DFT results

Crystal, Symmetry, Case, Functional, Result, experimental value
LaCu4, I4/mmm, -, r2SCAN, unscreened free-electron (Drude) plasma energy 5.39 eV; minimum Drude plasma frequency over polarization directions 5.10 eV; ħω of the lowest plasmon 11.59 eV; LSPR quality factor −ε′/ε″ (λ = 633 nm) 0.45; total solar absorptance of an opaque surface 33 %; luminous transmittance of a 10 nm thick film 31 %, -
BaRh2GeAs, "I4mm, #107", -, r2SCAN, elastic stiffness constant C11 153 GPa; elastic stiffness constant C12 58.5 GPa; elastic stiffness constant C13 53.5 GPa; elastic stiffness constant C33 90.4 GPa; elastic stiffness constant C44 34.8 GPa; elastic stiffness constant C66 74.5 GPa, -
Sr6Au2In, "Immm, #71", -, r2SCAN, Fermi-level DOS projected onto Sr 4d orbitals (per eV per Sr atom) 0.67; Fermi-level DOS projected onto Au 5d orbitals (per eV per Au atom) 0.041; Fermi-level DOS projected onto In 5s orbitals (per eV per In atom) 0.026; Fermi-level DOS projected onto In 5p orbitals (per eV per In atom) 1.16, -
Y3Sc3CuTe2, "P-62m, #189", -, r2SCAN, zz component of the Y electric-field-gradient tensor in its principal axis system 5.34 ×10²¹ V/m²; asymmetry parameter η of the Y EFG tensor 0.93; zz component of the Sc electric-field-gradient tensor in its principal axis system -0.94 ×10²¹ V/m²; asymmetry parameter η of the Sc EFG tensor 0.51; magnitude of CQ(Sc) 4.99 MHz; maximum scandium nuclear quadrupole resonance (NQR) frequency 1.04 MHz, -
Al0.9375Ga0.0625Sb/In0.0625Al0.9375As0.25Sb0.75 on InAs(001), -, -, HSE06 with spin–orbit coupling, conduction band offset Ec(In0.0625Al0.9375As0.25Sb0.75) − Ec(Al0.9375Ga0.0625Sb) -0.073 eV; valence band offset Ev(Al0.9375Ga0.0625Sb) − Ev(In0.0625Al0.9375As0.25Sb0.75) 0.145 eV; computed band gap Eg of Al0.9375Ga0.0625Sb 1.387 eV; computed band gap Eg of In0.0625Al0.9375As0.25Sb0.75 1.459 eV, -
TbEr2YN4, "P2/m, #10", -, r2SCAN, me* along b 0.19 mₑ; electron effective mass perpendicular to that direction 0.20 mₑ, -
C6H2Cl3I, "P21/c, #14", -, r²SCAN+rVV10, volume per atom 16.8 Å^3/atom, "volume = 17.20 Å³/atom (90 K, diffraction)"
stannite CuZn2InSe4 (101), -, terminated by half a plane of Cu over Se, r2SCAN, outward shift δz of outer Cu atoms with respect to mid-slab -0.94 angstrom, -
GdHIF, "R-3m, #166", -, r²SCAN+rVV10, magnetic moment per atom 0.00 μB per atom, -
TlSr4Al2O9, "I4/mmm, #139", -, r2SCAN, ε2 at 3 eV excluding the intraband (Drude) term 1.0; ε2 at 5 eV excluding the intraband (Drude) term 0.57, -
PrMoO4Cl, "P21/c, #14", -, r2SCAN, Mo–O nearest-neighbor distance 1.74 angstrom; Pr–O nearest-neighbor distance 2.47 angstrom; Pr–Cl nearest-neighbor distance 2.97 angstrom, -
wurtzite-stannite Cu2HgSiS4, -, -, Boltzmann equation in r²SCAN, "r2SCAN BTE coherent share of κ_lat at room temperature 9.92 %; lattice thermal conductivity anisotropy ratio κ_max/κ_min at room temperature (BTE, r2SCAN) 1.46; lowest directional κL at room temperature (r2SCAN, phonon BTE) 1.18 W/m·K; mean phonon Γ/ω at room temperature (r2SCAN BTE) 4.07 %; lattice thermal conductivity (κxx + κyy + κzz)/3 at room temperature (r2SCAN, BTE) 1.47 W/m·K", -
TiAuZnAl, "Pmmm, #47", -, r2SCAN, elastic stiffness constant C44 77.3 GPa; elastic stiffness constant C55 84.0 GPa; elastic stiffness constant C66 82.6 GPa, -
NH4(HCl)4Cl, I41/a, -, r²SCAN+rVV10 shifted to the HSE06 gap, direct absorption edge (α = 1 μm⁻¹) 7.19 eV; computed absorption onset energy minus bandgap 0.23 eV; direct absorption edge (α = 10 μm⁻¹) 7.85 eV; α at 589 nm (direct transitions only) 0.00 per μm; limiting efficiency of a 0.5-micrometre-thick solar cell based on the direct absorption spectrum 0.0 %, -
ScTi2CN2, "Immm, #71", -, r2SCAN, formation energy -1.66 eV/atom, -
LaZrO2, "P2/c, #13", -, r2SCAN, magnetic moment per atom 0.01 μB per atom, -